Simulation summary

Experimentally, Ca3Ga3TaSi2O14 (P321) has a = 8.108, c = 4.985 Å (single crystal, 293 K, single-crystal X-ray diffraction). Calculations on Ca3Ga3TaSi2O14 in P321 with revPBE+D3 yield a lattice constant a of 8.132 Å and a lattice constant c of 5.003 Å.

Calculations on orthorhombic NaSm2CuS4 in Cmcm with r2SCAN shifted to the HSE06 gap (remark: 4f levels left out) yield a calculated onset above band gap of 0.41 eV, an onset of direct absorption at 10 per μm of 3.54 eV, a direct absorption at 589 nm of 0.26 per μm and an efficiency of an ideal solar cell 0.5 μm thick by direct absorption of 13.2 %.

With rev-vdW-DF2, we obtain for trigonal InGeBiS in P3m1 a lowest optical phonon at the zone centre (negative if imaginary) of 37.05 cm⁻¹.

Calculations on orthorhombic KCuZrS3 in Cmcm with HSE06 + spin-orbit coupling yield a undoped conductivity over relaxation time (a, 900 K) of 0.0033 ×10¹⁸ per Ω m s and a undoped conductivity over relaxation time (c, 900 K) of 0.00071 ×10¹⁸ per Ω m s.

With r2SCAN+U, we obtain for orthorhombic MnAlSiO5 in Pnma a magnetic moment of 0.0 μB per atom.

With r2SCAN+U, we obtain for Ca2FeTa2O8 in C2/c a field gradient Vzz (Ta) of 8.41 ×10²¹ V/m², a field gradient's asymmetry (Ta) of 0.14, a quadrupole coupling size (Ta) of 645 MHz and a highest NQR line (Ta) of 138 MHz.

Calculations on orthorhombic K2PbI4 in Cmmm with r2SCAN+rVV10 shifted to the HSE06 gap yield an onset of direct absorption at 1 per μm of 3.89 eV, a calculated onset above band gap of 0.21 eV, an onset of direct absorption at 10 per μm of 4.29 eV, a direct absorption at 589 nm of 0.00 per μm and an efficiency of an ideal solar cell 0.5 μm thick by direct absorption of 0.1 %.

With r2SCAN, we obtain for cubic MgZrRhPt in F-43m a states at the Fermi level per eV per atom of its element (Zr 4d) of 0.61, a states at the Fermi level per eV per atom of its element (Rh 4d) of 0.76 and a states at the Fermi level per eV per atom of its element (Pt 5d) of 0.39.

Calculations on triclinic PrMnGeO5 in P-1 (at 300 K) with r2SCAN+U yield a frequency below which heat is carried in 100 nm grains (50%) of 72 cm-1 and a frequency below which heat is carried in 100 nm grains (90%) of 281 cm-1.

Calculations on Zr5Zn4Al in P4/mmm with r2SCAN (remark: metallic, and in good metals electrons carry most of the heat) yield a bulk over shear modulus of 2.87, a longitudinal sound speed of 4.99 km/s, a transverse sound speed of 2.43 km/s, a mean sound speed of 2.73 km/s, a Debye temperature of 308 K and a minimum lattice thermal conductivity of 0.78 W/(m K).

With WC, we obtain for the monoclinic Nb5In2(001) surface in C2/m (14.7 Å film) a calculated band gap of 0.0 eV.

With r2SCAN, we obtain for monoclinic SrSeO4 in P21/c a strongest infrared line of 872 cm-1, a strongest infrared line's intensity of 376 km/mol, a total infrared intensity of 2448 km/mol and a highest polar longitudinal frequency of 950 cm-1.

With r2SCAN + spin-orbit coupling, we obtain for rhombohedral Ca3Ni8Pt in R-3m an orbital moments (spins along c, Pt) of 0.019 μB and an orbital moments (spins along a, Pt) of 0.021 μB.

With HSE06, we obtain for tetragonal Li6Te2S in I4/mmm a calculated least direct gap of 3.46 eV, a calculated band gap with spin-orbit coupling of 2.98 eV and a calculated least direct gap with spin-orbit coupling of 3.20 eV.

With PET-OMat-S+D3(BJ) (machine-learned potential), we obtain for monoclinic ScBi2SeS3Cl in Cm (+0.75% biaxial strain in the (001) plane) (remark: doubtful: it relaxed to a cell whose proportions differ from the given one's by over 8%) a volume of 23 Å³ per atom.

Calculations on Fe3Rh4Sn in P4/mmm with r2SCAN yield a magnetic moment of 0.5 μB per atom.

With HSE06, we obtain for K3Mo2O7Br in P63/mmc a calculated least direct gap of 4.77 eV.

Calculations on a neutral nickel vacancy in orthorhombic SrNiIn4 in Cmcm (Ni-rich) with r2SCAN yield a formation energy of 0.7 eV.

With r2SCAN+U, we obtain for monoclinic Mg3FeSi2O8 in P21/c a Curie Weiss temperature of -2.7 K.

With r2SCAN, we obtain for triclinic Cs2Mg(H2P2O7)2·2H2O in P-1 an electron effective mass of 0.51 electron masses.

With r2SCAN, we obtain for the orthorhombic BaCu2As4(133) surface in Fddd a surface energy of 0.5 J/m².

With r2SCAN, from the optical spectrum, we obtain for orthorhombic Ba2GaBi2P2 in Cccm a plasma energy of the free electrons of 4.70 eV.

Calculations on tetragonal CaY2In2 in P4/mbm with r2SCAN (remark: metallic, and in good metals electrons carry most of the heat) yield a bulk over shear modulus of 1.80, a longitudinal sound speed of 4.23 km/s, a transverse sound speed of 2.39 km/s, a mean sound speed of 2.66 km/s, a Debye temperature of 256 K and a minimum lattice thermal conductivity of 0.53 W/(m K).

With r2SCAN+U, we obtain for trigonal BiCrTeO6 in P-31c a sizes of spin moments (with spin-orbit coupling, Cr) of 2.42 μB.